Formula, Space group, System, lab value, Theory, Volume [Å^3/atom]
monoclinic Ga₂Al₂InP₃As₂, "Cm, #8", -, -, PET-MAD-S 1.6 (machine-learned potential), 22.4
orthorhombic In₅PSb₄, "Cmmm, #65", -, -, PET-OMAD-S (machine-learned potential), 25.9
orthorhombic ZrY₄Si, "Cmcm, #63", -, -, r2SCAN meta-GGA, 28.5
orthorhombic Ga₂PtLa, "Cmmm, #65", -4.5% biaxial strain parallel to (010), -, PET-OMat-S (machine-learned potential), 20.8
wurtzite boron monophosphide, "P6₃mc, #186", -, BP (F-43m): volume = 11.77 Å³/atom (diffraction), DFT (PBEsol), 11.5
hexagonal AlPtHf, "P-62m, #189", -, -, DFT (PBEsol), 17.1
rhombohedral Ra₂NBr, "R-3m, #166", -, -, r2SCAN+rVV10, 31.5
tetragonal W₂B (tungsten hemiboride), "I4/mcm, #140", -0.75% uniaxial strain parallel to [001], unstrained W2B (I4/mcm): volume = 12.26 Å³/atom (diffraction), r2SCAN meta-GGA, 12.2
triclinic AgAsO₃, "P-1, #2", -, AgAsO3 (Pca21): volume = 13.57 Å³/atom (diffraction), r2SCAN meta-GGA, 14.6
rhombohedral Cu₄CsP₃, "R-3m, #166", -, -, MACE-MPA-0 (machine-learned potential), 19.2
tetragonal WMoSr₂O₈, "I-4m2, #119", -, -, MACE-MPA-0 (machine-learned potential), 17.6
cubic Cu₄ZrLi, "F-43m, #216", -, -, WC, 13.7
WIr7, Fm-3m, -, -, DFT (PBEsol), 14.2
tetragonal Cu₄Ti₃, "I4/mmm, #139", -, volume = 13.86 Å³/atom (diffraction), DFT-LDA, 13.0
monoclinic MoS₂Br₁₂, "C2/m, #12", -, -, r2SCAN+U+rVV10, 36.0
Ga2CS, P-4m2, -, -, r2SCAN meta-GGA, 15.8
orthorhombic Ga₂Zn₂Mg₃, "Immm, #71", -, -, r2SCAN meta-GGA, 18.0
cubic RuCs₂I₆, "Fm-3m, #225", -, -, DFT (PBEsol), 38.7
rhombohedral PdV₂N, "R3m, #160", -, -, r2SCAN+rVV10, 11.4
tetragonal FeTi₄, "I4/m, #87", -, -, HSEsol, 14.9
anorthite (CaAl2Si2O8), P-1, -, volume = 12.86 Å³/atom (diffraction), r2SCAN meta-GGA, 12.8
hexagonal IrTiGe, "P-6m2, #187", -, -, TM, 14.8
DyPt2Si2, P4/nmm, -, -, r2SCAN meta-GGA, 17.1
orthorhombic EuSeO₃, "Pnma, #62", -, -, r2SCAN meta-GGA, 14.9